DFT results

Formula; Space group; Case; Functional; Volume [A^3/atom]; experimental value
Ga3AsSb2; P3m1; +3.6% uniaxial strain along [1-100]; DFT-PBEsol; 27; -
AuAgIn; F-43m; -; DFT-PBE; 23; -
Ge2(BO3)I; P321; -; r2SCAN+rVV10; 18; -
TiFe; Pm-3m; -; DFT (LDA); 12; volume 13.18 Å³/atom (diffraction)
ZnWTeO6; P21212; -; DFT-r2SCAN; 13; -
NbWRhAl; P4mm; -; PET-OMat-S (machine-learned potential); 16; -
Al2BN3; I-4m2; -; DFT-PBEsol; 9; -
GaN; -; at 12 GPa; DFT (LDA); 11; GaN (P63mc) at ambient pressure: volume 11.52 Å³/atom (diffraction)
KRh2ZnP; P4/nmm; -; DFT-r2SCAN; 22; -
CrB-type ScSi; -; -; DFT-PBE; 18; -
RbHgF3; I4/mcm; -; DFT-r2SCAN; 18; RbHgF3 (Pm-3m): volume 17.86 Å³/atom (diffraction)
TaOI2; C2/m; -; rev-vdW-DF2; 27; volume 26.61 Å³/atom (293 K, diffraction)